crystal, symmetry, system, method, remark, result, measured
Al2WO6, "P-31m, #162", -, HSE06+BSE, -, binding energy of the lowest direct exciton 1.000 eV; energy of the lowest bright exciton 3.481 eV; refractive index at 589 nm with excitons 2.330, -
BaNi6Ga12, "R-3m, #166", -, r²SCAN, -, states at the Fermi level per eV per atom of its element (Ba 5d) 0.25; states at the Fermi level per eV per atom of its element (Ni 3d) 0.39; states at the Fermi level per eV per atom of its element (Ga 4s) 0.068; states at the Fermi level per eV per atom of its element (Ga 4p) 0.20, -
Ba3Te4O11, P-1, -, HSE, -, computed least direct gap 4.43 eV, -
Ag3HfCl7, Cm, -, r²SCAN, -, computed band gap 3.00 eV, -
CoIn8, "P-62m, #189", -, r²SCAN, -, shear modulus 17.2 GPa; Young's modulus 46.1 GPa; Poisson ratio 0.34; density 7.69 g/cm³; hydrostatic bulk modulus 48.0 GPa; universal anisotropy index 0.08, -
DyAgPb, "P6_3mc, #186", -, r²SCAN, -, elastic constant (C11) 131 GPa; elastic constant (C12) 69.2 GPa; elastic constant (C13) 38.0 GPa; elastic constant (C33) 108 GPa; elastic constant (C44) 45.4 GPa, -
tetragonal ZnSnAs2(110) with a tetragonal AgInS2(110) overlayer, -, -, r2SCAN+rVV10 with dielectric-dependent hybrid r2SCAN band edges, not checked against measurements, valence offset (film less substrate) -1.06 eV; conduction offset (film less substrate) 0.07 eV, -
WMoRuNi, "Pmm2, #25", +1.6% uniaxial strain along [010], r²SCAN, -, "density of states within about 0.2 eV of the Fermi level 0.939 states/eV per atom; mean Fermi velocity 3.588 10⁵ m/s; energy relative to the unstrained cell 3.865 meV/atom; uniaxial stress, positive in tension 5.663 GPa", -
CaInGa, P63mc, -, r²SCAN, -, colour CIELAB (L*) 87; colour CIELAB (a*) -2; colour CIELAB (b*) 4; colour CIELAB (C*) 5, -
La8GeSb3Te4, "R-3m, #166", -, r2SCAN+rVV10, -, states at the Fermi level per eV per atom of its element (Te 5s) 0.003; states at the Fermi level per eV per atom of its element (Te 5p) 0.066, -
YSc2PtGa3Ge2, "Amm2, #38", -, r²SCAN, "metallic, and in good metals electrons carry most of the heat", bulk over shear modulus 2.23; longitudinal sound speed 4.63 km/s; transverse sound speed 2.45 km/s; mean sound speed 2.74 km/s; Debye temperature 310 K; minimum lattice thermal conductivity 0.77 W/(m K), -
BN, F-43m, +1% biaxial strain in the (111) plane, GGA-PBEsol, -, computed smallest direct gap 8.567 eV, "BN (hexagonal (h-BN), P63/mmc): smallest direct gap 6.45 eV (film, doped, 300 K, photocurrent excitation spectroscopy)"
Sc5GaS4, "I4/m, #87", -, r2SCAN+rVV10, 92% if the elements aren't told apart, share of the equilibrium shape on its main form of face 58 %, -
HfMnNi6, "P4/mmm, #123", -, r2SCAN + spin-orbit coupling, -, "orbital moments (spins along a, Hf) -0.003 μB", -
Nb4CN, "P-3m1, #164", -, BEEF-vdW, -, density of states within about 0.2 eV of the Fermi level 0.425 states/eV per atom, -
NiGe contact to Si(001), -, -, r2SCAN with HSE06 band edges, -, electron barrier 0.56 eV; hole barrier 0.56 eV, -
YSc4InN6, "P3m1, #156", -, r²SCAN, -, hole mass (harmonic mean over directions) 0.413 m_e, -
Os2MnAl, "Fm-3m, #225", -, r²SCAN, -, mean Bader basin volume (Os) 19.9 Å³; mean Bader basin volume (Mn) 9.0 Å³; mean Bader basin volume (Al) 4.2 Å³, -
SnGeO4, P2/c, -, HSE, -, computed band gap 3.55 eV, -
cubic La2O3, Ia-3, -, "PET-OMat (a learned potential that was trained on PBE), at its own relaxed structure and not DFT's", -, energy of formation -3.46 eV/atom, La2O3 (P-3m1): formation enthalpy -1794.1 kJ/mol (298 K)
molybdenum mononitride (100), "Pnma, #62", "outermost layer N, subsurface 2 Mo", r²SCAN, -, work function 5.30 eV, MoN (phase not stated): work function 5.33 eV (capacitor top electrode material)
RbAgI2, "Cmcm, #63", -, r2SCAN+rVV10, -, mean Bader basin volume (Rb) 30.2 Å³; mean Bader basin volume (Ag) 25.5 Å³; mean Bader basin volume (I) 51.7 Å³, -
LiTlS, "P4/nmm, #129", Tl-on-S antisite (Tl_S), r2SCAN+rVV10 with HSE06 band edges, further charges may be stable, unpaired electrons (charge +3) 0.00; unpaired electrons (charge +2) 1; unpaired electrons (charge +1) 0.00, -
a-Se0.76Ga0.24, -, -, r2SCAN+rVV10, a learned potential made the glass; this method failed its lab check; its conductivities tend to be low, Allen-Feldman thermal conductivity (100 K) 0.139 W/(m K); Allen-Feldman thermal conductivity (150 K) 0.148 W/(m K); Allen-Feldman thermal conductivity (200 K) 0.152 W/(m K); Allen-Feldman thermal conductivity (250 K) 0.154 W/(m K); Allen-Feldman thermal conductivity (400 K) 0.156 W/(m K); Allen-Feldman thermal conductivity (500 K) 0.157 W/(m K), -
PbSi7C3Ge5, "R3m, #160", at 4 GPa, HSE12, -, volume 17.3 Å³/atom, -
In2(CN2)3, R-3c, O on N's site, r2SCAN with HSE06 band edges, further charges may be stable, unpaired electrons (charge +1) 0.00; unpaired electrons (charge 0) 1, -
rubidium tetrabromoaurate, "P2_1/c, #14", "Sr-on-Rb substitution (Sr_Rb), in equilibrium with the phases into which the crystal would decompose", r2SCAN+rVV10 with HSE06 band edges, further charges may be stable, formation energy with Fermi level at valence band top (charge +1) -0.84 eV, -
C20H14F2, "P2_1/c, #14", -, r2SCAN+rVV10, -, field gradient Vzz (F) 27.0 ×10²¹ V/m²; field gradient's asymmetry (F) 0.16, -
monoclinic zirconium dioxide, -, Cl-Ca pair (Cl_O–Ca_Zr), HSE, the host may rearrange around Ca_Zr–Cl_O(+1), transition level above valence band (+1/-1) 1.22 eV; transition level below conduction band (+1/-1) 3.99 eV, -
Pb6B10O21, "P-1, #2", -, r²SCAN, -, mean electron mass 1.50 m_e, -
NiGaSb, "F-43m, #216", -, r²SCAN, -, interband ε2 (3 eV) 16; interband ε2 (5 eV) 11, -
HfCuAu2, Pmmn, -, r²SCAN, -, absorption of a small sphere in water (400 to 700 nm) 19 μm²/μm³; absorption of a small sphere in water (700 to 1350 nm) 5.5 μm²/μm³, -